[r2SCAN meta-GGA] La2Mn4Al3GaC2 (I4mm): volume = 16.3 Å3/atom
[r²SCAN+rVV10] NaAg2RhCl8 (P-1): volume = 22.9 Å3/atom
[HSE12+SOC] Sr3MgN (Pm-3m): volume = 30.7 Å3/atom
[DFT (PBEsol)] K2PdSe2 (Immm): volume = 26.5 Å3/atom
[r2SCAN meta-GGA] Mg2Zr (I4/mmm): volume = 22.7 Å3/atom
[PET-OMat-S (machine-learned potential)] Cd5Mg2Te7 (R3m), -1.6% uniaxial strain along [0001]: volume = 35.6 Å3/atom
[r²SCAN+D3(BJ)] TeSO4 (C2/c): volume = 18.6 Å3/atom
[r2SCAN meta-GGA] AlAsO4 (I41md): volume = 9.0 Å3/atom [observed: AlAsO4 (P3121): volume = 13.66 Å³/atom (diffraction)]
[SevenNet-l3i5 (machine-learned potential)] magnesium orthosilicate (P-3m1), +2.4% [1-100] uniaxial strain: volume = 10.9 Å3/atom [observed: unstrained Mg2SiO4 (Pnma): volume = 10.33 Å³/atom (298 K, diffraction)]
[r2SCAN meta-GGA] PtIn2GeO6 (R3): volume = 11.9 Å3/atom
[r2SCAN meta-GGA] BaCaAu4Sn2 (R-3m): volume = 24.6 Å3/atom
[r²SCAN+U] cubic perovskite strontium ferrate(IV) (Pm-3m): volume = 11.4 Å3/atom
[DFT (PBEsol)] Mg2GaGe (C2): volume = 19.6 Å3/atom
[r2SCAN meta-GGA] BaCaMgGa (F-43m): volume = 32.1 Å3/atom
[r²SCAN+U] Ba16NiSc7Mo8O48 (Fmmm): volume = 13.7 Å3/atom
[LC-ωPBE] CaBeZn2S4 (P3m1): volume = 20.2 Å3/atom
[r2SCAN meta-GGA] Cs2ScAgH6 (Fm-3m): volume = 16.5 Å3/atom
[DFT (PBEsol)] ordered LaAl0.25Ga0.75 (Cm), biaxial ε_∥ = +1%, (001) plane: volume = 27.2 Å3/atom
[PET-OMat-S (machine-learned potential)] Fe3Ni2 (I4/mmm): volume = 11.4 Å3/atom
[r2SCAN meta-GGA] ErNiSi3 (Cmmm): volume = 15.9 Å3/atom [observed: volume = 16.12 Å³/atom (295 K, diffraction)]
[HSE06+D3] boron monoselenide (P63/mmc): volume = 15.4 Å3/atom
[r²SCAN+rVV10] La6PtTe5 (C2/m): volume = 33.0 Å3/atom
[r²SCAN+rVV10] Ba2PdGe (R3m): volume = 38.5 Å3/atom
[r2SCAN meta-GGA] chalcopyrite lithium indium diselenide: volume = 26.3 Å3/atom
[r2SCAN meta-GGA] AgCuCdGeS4 (Pmn21), random alloy: volume = 21.3 Å3/atom
[r²SCAN+rVV10] Ca3SbP (Pm-3m): volume = 30.7 Å3/atom
[r²SCAN+rVV10] Ba2PdAsH (P21/m): volume = 26.0 Å3/atom
[r²SCAN+rVV10] 8H-SiC (P63mc): volume = 10.3 Å3/atom [observed: volume = 10.34 Å³/atom (8-layer polytype, diffraction)]
[r²SCAN+rVV10] Cu2MnHfS4 (Pmn21): volume = 18.5 Å3/atom
[HSE06 hybrid DFT] Sc3PdSn2 (P4/mmm): volume = 21.2 Å3/atom
[DFT (PBEsol)] Sc7Ge2Te2 (Imm2): volume = 21.6 Å3/atom
[rev-vdW-DF2] HfSi2S6 (P-31m): volume = 20.0 Å3/atom